First-principles data

* Nb$_{2}$W, (001) thin film, thickness ≈ 10 Å, Ta substituted for the outermost Nb: HSE06 mean density of states in a window of roughly ±0.2 eV centred on E$_{F}$ 0.536 states/eV per atom
* delta′-NbN (P63/mmc): r2SCAN mean density of states in a window of roughly ±0.2 eV centred on E$_{F}$ 0.180 states/eV per atom, Fermi velocity averaged over the Fermi surface 4.567 10⁵ m/s, VRH shear modulus G 214.3 GPa, polycrystalline Young's modulus (Hill) 529.8 GPa, elastic constant C$_{11}$ 621.6 GPa, elastic constant C$_{12}$ 222.2 GPa [experimental value: NbN (hexagonal epsilon-NbN, P63/mmc): shear modulus = 200.5 GPa (ceramic, 300 K, ultrasonic interferometry); NbN (hexagonal): Young's modulus = 480 GPa]
* orthorhombic TaTi$_{3}$Si$_{2}$ (Fmm2): LDA (remark: doubtful: the average over energy may be far from the value at the Fermi level itself, and can even change the other way) mean density of states in a window of roughly ±0.2 eV centred on E$_{F}$ 0.549 states/eV per atom
* SnSTe (P63mc), +2% uniaxial strain along [1-100], other dimensions held: LDA mean density of states in a window of roughly ±0.2 eV centred on E$_{F}$ 0.306 states/eV per atom
* orthorhombic WMn$_{2}$AlB$_{4}$ (Pmmm): HSE12s mean density of states in a window of roughly ±0.2 eV centred on E$_{F}$ 0.248 states/eV per atom, spin polarisation in the vicinity of the Fermi level 7.44 %, highest spin magnetic moment among all atomic sites 4.080 μ_B
* EuIn$_{4}$, (110) thin film, thickness ≈ 9 Å, Mg substituted for the outermost In: r2SCAN (remark: doubtful) mean density of states in a window of roughly ±0.2 eV centred on E$_{F}$ 0.429 states/eV per atom
* rhombohedral CoMn$_{2}$VO$_{6}$ (R3): PBEsol (remark: doubtful) mean density of states in a window of roughly ±0.2 eV centred on E$_{F}$ 0.444 states/eV per atom, VRH shear modulus G 70.98 GPa, polycrystalline Young's modulus (Hill) 187.2 GPa, highest spin magnetic moment among all atomic sites 3.370 μ_B, Voigt-Reuss-Hill Poisson ratio ν$_{VRH}$ 0.319, speed of sound (longitudinal, polycrystalline) 6.893 km s⁻¹
* orthorhombic FeCo$_{4}$Pt$_{5}$ (1 1 0) (Pmmm), 6.5 Å thick film: PBEsol mean density of states in a window of roughly ±0.2 eV centred on E$_{F}$ 1.072 states/eV per atom, spin polarisation in the vicinity of the Fermi level -59.26 %, highest spin magnetic moment among all atomic sites 3.056 μ_B
* monoclinic CoPtCu$_{5}$ (Cm), biaxial ε$_{∥}$ = +2%, (001) plane: LDA mean density of states in a window of roughly ±0.2 eV centred on E$_{F}$ 0.749 states/eV per atom, spin polarisation in the vicinity of the Fermi level -55.58 %, highest spin magnetic moment among all atomic sites 1.491 μ_B
* tetragonal YIn$_{2}$AlP$_{4}$ (I4/mmm): r2SCAN mean density of states in a window of roughly ±0.2 eV centred on E$_{F}$ 0.262 states/eV per atom
* orthorhombic TaWCo$_{4}$ (Cmmm), in the unit cell of TaWMo$_{4}$: AM05 mean density of states in a window of roughly ±0.2 eV centred on E$_{F}$ 1.338 states/eV per atom, spin polarisation in the vicinity of the Fermi level -48.46 %, highest spin magnetic moment among all atomic sites 0.950 μ_B
* rhombohedral Mn$_{2}$NiMoO$_{6}$ (R3): PBEsol+SOC (remark: doubtful) mean density of states in a window of roughly ±0.2 eV centred on E$_{F}$ 0.543 states/eV per atom, highest spin magnetic moment among all atomic sites 3.569 μ_B, largest absolute orbital contribution to an atom's magnetic moment 0.105 μ_B
* Sn3Se4 (C2/m): PBEsol mean density of states in a window of roughly ±0.2 eV centred on E$_{F}$ 0.387 states/eV per atom
* hexagonal LaNbB$_{4}$ (P6/mmm): PBEsol mean density of states in a window of roughly ±0.2 eV centred on E$_{F}$ 0.159 states/eV per atom, VRH shear modulus G 203.5 GPa, polycrystalline Young's modulus (Hill) 459.4 GPa, elastic constant C$_{11}$ 493.7 GPa, elastic constant C$_{12}$ 22.67 GPa, elastic constant C$_{13}$ 103.6 GPa
* orthorhombic La$_{4}$RhCu$_{3}$ (Pmm2): PBEsol mean density of states in a window of roughly ±0.2 eV centred on E$_{F}$ 0.955 states/eV per atom, VRH shear modulus G 13.61 GPa, polycrystalline Young's modulus (Hill) 37.84 GPa, Voigt-Reuss-Hill Poisson ratio ν$_{VRH}$ 0.390, speed of sound (longitudinal, polycrystalline) 3.178 km s⁻¹, v$_{t}$ (polycrystal) 1.349 km s⁻¹
* rhombohedral InLaPd$_{2}$ (R-3m): HSE06 mean density of states in a window of roughly ±0.2 eV centred on E$_{F}$ 0.426 states/eV per atom, Fermi velocity averaged over the Fermi surface 7.192 10⁵ m/s
* orthorhombic La$_{2}$RuFeSi$_{4}$ (Amm2): N12 mean density of states in a window of roughly ±0.2 eV centred on E$_{F}$ 0.597 states/eV per atom
* tetragonal NbAg$_{5}$ (P4/mmm), in the unit cell of ZrAg$_{5}$: WC mean density of states in a window of roughly ±0.2 eV centred on E$_{F}$ 0.543 states/eV per atom
* trigonal RhCu$_{3}$Al$_{6}$ (P3m1): HSE06 mean density of states in a window of roughly ±0.2 eV centred on E$_{F}$ 0.145 states/eV per atom
* tetragonal TiNb$_{2}$Mn$_{3}$ (1 1 0) (P4/mmm), 8.5 Å thick film: AM05 (remark: doubtful) mean density of states in a window of roughly ±0.2 eV centred on E$_{F}$ 1.029 states/eV per atom
* orthorhombic Sc$_{2}$GaAl (Pmma): BEEF-vdW mean density of states in a window of roughly ±0.2 eV centred on E$_{F}$ 0.456 states/eV per atom
* tetragonal Lu$_{5}$Se$_{4}$S (I4/mmm): PBEsol mean density of states in a window of roughly ±0.2 eV centred on E$_{F}$ 0.404 states/eV per atom
* monoclinic Sc$_{4}$As$_{2}$SbSe (P2/m), +3.6% biaxial strain in (001), no Poisson relaxation: r2SCAN mean density of states in a window of roughly ±0.2 eV centred on E$_{F}$ 0.321 states/eV per atom, E$_{strain}$ 31.70 meV/atom, average of the two in-plane principal stresses (tension taken as positive) 6.141 GPa
* tetragonal SrTa$_{2}$Pt$_{2}$ (I4/mmm): LDA mean density of states in a window of roughly ±0.2 eV centred on E$_{F}$ 0.767 states/eV per atom